Calculated properties

With G0W0 with the Wannier-Mott model (from r2SCAN), we obtain for rhombohedral CsGeCl₃ [R3m, no. 160] (remark: with the binding by the Wannier-Mott model) a calculated optical band gap (G0W0-BSE) of 3.23 eV. Calculations on L12 GaFe₃ [Pm3̄m, no. 221] (double counting: fixed, kelvin: 600) with PBEsol+DMFT at 600 K with a fixed double counting, paramagnetic yield a paramagnetic DMFT band gap of 0.0 eV, a maximum persistent local magnetic moment along one axis in the paramagnetic state (DMFT) of 1.7 μB and a largest DMFT instantaneous on-site magnetic moment (z component) of 2.31 μB. With r²SCAN, we obtain for Pb₂P₂Se₆ [P2₁/c, no. 14] a crystal density of 5.88 g/cc, a decomposition energy ΔE_d (compound minus competing phases) of -102 meV atom⁻¹ and a cohesive energy (E_coh) of 3.17 eV per atom. When it is measured, the density is 6.14 g/cm³. Calculations on As₈S₉Cl₂ [P1, no. 1] with r2SCAN+D4 yield a formation energy per atom of -0.15 eV per atom. With GGA-PBEsol, we obtain for ZrOsBe [Pnma] (wavelength: 450, thickness: 10) a minimum principal-axis plasma energy ħω_p,min of 2.26 eV, a reflectivity R(λ = 450 nm) of 57 %, a Q_LSP (−ε′/ε″) at 450 nm of 0.15, a CIE L* of 81, a color coordinate a* of 1 and a CIE 1976 colour parameter b* of 2. Calculations on SrSi₂ [P3̄m1, no. 164] with r²SCAN yield an intrinsic resistivity at 300 K of 25.7 μΩ-cm. With r²SCAN, we obtain for Rh8Pd5Te5 [I4/m] a crystal density of 11.16 g/cc, a cohesive energy (E_coh) of 4.36 eV per atom and a N(E_F) of 0.473 per eV per atom. Calculations on Tb₃HO₄ [P6̄m2, no. 187] with r²SCAN yield a crystal density of 8.21 g/cc. Calculations on MoNb₂Ti [F4̄3m, no. 216] with r²SCAN (remark: the magnetic order is undecided) yield a magnetic moment of 0.00 μB per atom. With r²SCAN, we obtain for Cu2Te [Fm-3m] a crystal density of 7.39 g/cc, a decomposition energy ΔE_d (compound minus competing phases) of 168 meV atom⁻¹ and a cohesive energy (E_coh) of 3.26 eV per atom. Experimentally, Cu2Te (hexagonal, P6/mmm) has a density of 7.27 g/cm³. Experimentally, Cu2Te (phase not stated) has a cohesive energy of 3.18 eV per atom (heats of formation). Calculations on Pb₂TeSe [P4/mmm, no. 123] with GGA-PBEsol (remark: doubtful: the cell and its end members may not have kept one structure) yield an energy relative to the composition-weighted average of PbSe and PbTe in their Fm3̄m forms of 32.80 meV atom⁻¹. Calculations on Cr₂PSe₃Cl₃ [Cc, no. 9] with GGA-PBE yield an atomic volume of 24.5 Å3/atom. With r2SCAN+rVV10, we obtain for ZnMn3Te4 [I-42m] a magnetic moment of 0.00 μB per atom. With r²SCAN, we obtain for Rb₆Cs₂Sb₂O₉ [C2/m, no. 12] a calculated minimum direct band gap of 1.14 eV. With r²SCAN, we obtain for RuLa₆Si₃ [Immm, no. 71] a calculated band gap E_g of 0.00 eV. Calculations on AgCsO [I4/mmm, no. 139] with r2SCAN+rVV10 yield an atomic volume of 26.2 Å3/atom. Experimentally, it has a volume of 26.96 Å³/atom (diffraction). With r2SCAN with independent particles and optB86b-vdW's gap, at long wavelengths, we obtain for Sb(NH2)S [Immm] a Δn(ω→0) in the IPA of 5.144 and a zero-frequency IPA refractive index n(0) of 4.95. With r²SCAN, we obtain for RbClF₄ [I4/mcm, no. 140] an atomic volume of 18.7 Å3/atom. Calculations on TiRa₂O₄ [P2₁/c, no. 14] (start: r²SCAN) with GW (G0W0@r2SCAN) yield a calculated band gap E_g of 5.82 eV. With r²SCAN, we obtain for Cu₃Mn₄As₄ [Pm, no. 6] a maximum local magnetic moment of 4.01 μB, a μ_0M_s of 0.00 T, an absolute spin polarisation at the Fermi level of 0.0 % and an energetic preference for ferromagnetism over the lowest-lying alternative ordering of -181 meV per magnetic atom. Calculations on Nb₃LiI₈ [P3m1, no. 156] with r2SCAN+D4 yield a m_e* of 14.46 m0. With GGA-PBEsol, we obtain for GaInN₂ [R3m, no. 160] a lattice parameter a of 3.347 Å, a lattice constant c of 16.53 Å, a crystal density of 6.605 g/cc, a mean nearest-neighbor separation of 1.992 Å, a shortest N–neighbor distance in the first coordination shell of 1.922 Å and a maximum first-shell bond length around nitrogen of 2.162 Å. With GGA-PBEsol, we obtain for Cu (remark: doubtful) an elastic stiffness constant C11 of 206.3 GPa, a ν (Hill average) of 0.341 and an isotropic aggregate V_P of 5.130 km s⁻¹. In the lab, Cu (Fm-3m) shows a C11 of 168.3 GPa (fcc), a Poisson's ratio of 0.35 (annealed) and a longitudinal speed of sound of 5010 m/s, or 5.01 km/s (298 K, rolled). Calculations on a freestanding sheet of SnCuO₂ [P4mm, no. 99] (2-layer slab) with PBE+D3(BJ) (remark: doubtful) yield a cleavage energy E_cl of 0.43 J/m2. Calculations on Zn substituting for Au in AuInSn2 [P-6m2] (25% Zn) with r²SCAN yield a lattice parameter a of 4.470 Å, a lattice constant c of 11.93 Å, a mean dopant-site bond length (CN = 8) of 2.863 Å and a volumetric strain based on volume per atom of -0.732 %. With r²SCAN, we obtain for MnBaS₂ [Pnma, no. 62] a formation energy per atom of -1.81 eV per atom. Calculations on K3Li2Bi4 [I4/mmm] with r2SCAN+rVV10 yield a minimum principal-axis plasma energy ħω_p,min of 0.34 eV, a flat-surface solar absorptance of 31 %, a Q_LSP (−ε′/ε″) at 555 nm of 6.52, a reflectivity R(λ = 555 nm) of 71 % and a ΔR between polarizations at 555 nm of 73 points. Calculations on As [I4/mcm, no. 140] with GGA-PBE yield a magnetic moment of 0.00 μB per atom. Calculations on BiAu₂Cs₂ [C2/c, no. 15] with HSE yield a calculated minimum direct band gap of 1.89 eV. Calculations on SrCaSn [Pnma] with HSE yield a calculated band gap E_g of 0.67 eV. Calculations on AlCl₃ [C2/m, no. 12] with PBE+D3(BJ) yield a static dielectric constant ε_0 of 5.7. With r²SCAN, we obtain for RbTeO₂F [P2₁/m, no. 11] a crystal density of 4.04 g/cc, a decomposition energy ΔE_d (compound minus competing phases) of 96 meV atom⁻¹ and a cohesive energy (E_coh) of 3.64 eV per atom.